Computed values

R-3c Al2O3(0001) on Fm-3m Pt(111), which rearranged
functional: r²SCAN+rVV10
remark: an idealized interface; this method failed its lab check
inverse interfacial capacitance density in the static limit: -1.2 m²/F
static EOT adder with relaxed ions: -0.4 Å

Ca2Ni4SbAs3 [No. 115]
functional: r2SCAN
reflectance trough wavelength: 480 nm
reflectance at the dip minimum: 29 %

melt-quenched amorphous O-Hf-Si (16.7 at.% Hf and 16.7 at.% Si, balance O), Cd_Si defect
functional: HSE06
remark: this method failed its lab check; a learned potential made the glass
standard deviation over sites of the 0/-1 transition level above the valence band edge: 0.19 eV
standard deviation over sites of the -1/-2 transition level above the valence band edge: 0.48 eV
standard deviation over sites of the 0/-2 transition level above the valence band edge: 0.29 eV

Y3Ge3Si2 [P-62m]
functional: r2SCAN
Si 3p PDOS per atom integrated over occupied states: 2.8
E_F-referenced center of mass of the occupied Si 3p partial DOS: -4.06 eV

Ga4As3Bi [No. 38]
functional: PBEsol
lowest zone-center optical phonon frequency (negative if imaginary): 30.22 cm-1

L12 Fe3Pt
functional: LDA
remark: in its own antiferromagnetic order
net magnetization: 0.00 μ_B/atom
lab value: saturation moment per atom = 2.15 μB

rhodium sulphate (Rh2(SO4)3) [No. 148], electrons
functional: HSE06 with spin–orbit coupling
remark: The electrons are so heavy that they may hop rather than move in bands, which the calculation assumes
peak thermoelectric power factor per relaxation time at 300 K: 11 ×10¹⁰ W/(m K² s)
peak thermoelectric power factor per relaxation time at 600 K: 11 ×10¹⁰ W/(m K² s)
peak thermoelectric power factor per relaxation time at 900 K: 9.7 ×10¹⁰ W/(m K² s)

BaRhSi3 [No. 107]
functional: mBEEF
electronic density of states near the Fermi level (within about 0.2 eV): 0.383 states/eV per atom

Ba2Nb2O7 [No. 36]
functional: HSE06
high-frequency relative permittivity: 4.15
index of refraction: 2.04
refractive index anisotropy (Δn): 0.113
reflectivity below the band gap: 0.117
electronic polarizability: 20.2 Å³ per formula unit

MnZn5 [No. 65]
functional: r2SCAN
single-crystal elastic constant C44: 50.8 GPa
single-crystal elastic constant C55: 52.1 GPa
single-crystal elastic constant C66: 50.1 GPa

ZnNb6S8 [No. 147]
functional: r2SCAN
reflectance at a wavelength of 450 nm: 44 %
reflectance at a wavelength of 550 nm: 44 %
reflectance at a wavelength of 633 nm: 40 %
reflectance at a wavelength of 650 nm: 40 %

Ba5(BO3)3F [No. 62], on the r2SCAN structure
functional: an optimally tuned hybrid with spin-orbit coupling
theoretical bandgap energy: 7.13 eV
lab value: optical gap = 5.3 eV (orthorhombic, Sr5(BO3)3F type, single crystal, 300 K, optical absorption)

Au3Cu2 [R-3m]
functional: PET-OMAD-S (machine-learned potential)
cell volume per atom: 15.0 A^3/atom

Cu8In7SbSe8S8 [C2]
functional: r²SCANh
theoretical bandgap energy: 0.76 eV

Zr16GeSi7 [No. 97]
functional: r2SCAN
volumetric mass density: 6.14 g/cm3
energy above the convex hull of competing phases: 0 meV per atom
cohesion energy: 6.14 eV per atom
total DOS at the Fermi energy: 0.43 per eV per atom

SrHfGeO5 [C2/c]
functional: r2SCAN
energy above the convex hull: 0.0 meV per atom
cohesion energy: 6.30 eV per atom
volumetric mass density: 6.22 g/cm3
SOC-corrected formation energy: -3.016 eV per atom